The measured ionization potential of manganese (Mn) is 7.43 eV. Iron (Fe)'s ionization potential is 7.90 eV. Cobalt (Co)'s ionization potential is 7.88 eV. The ionization potential of the nickel (Ni) atom is 7.64 eV. The element copper (Cu) has an ionization potential of 7.73 eV. What is the ionization potential of zinc (Zn)? It is 9.39 eV. The element gallium (Ga) has an ionization potential of 6.00 eV. The ionization potential of the germanium (Ge) atom is 7.90 eV. In the gas phase, arsenic (As) has an ionization potential of 9.79 eV as a free atom. What is the ionization potential of selenium (Se)? It is 9.75 eV.